{"compound": "titanium ditelluride (TiTe2)", "space_group": "P6_3mc, #186", "system": "two-dimensional (2D) nanosheet, 1L", "method": "rVV10", "work function [eV]": 4.98, "measured": "TiTe2 (1T-CdI2 type, P-3m1): work function 5.5 eV ((001) face, very-low-energy electron diffraction)"}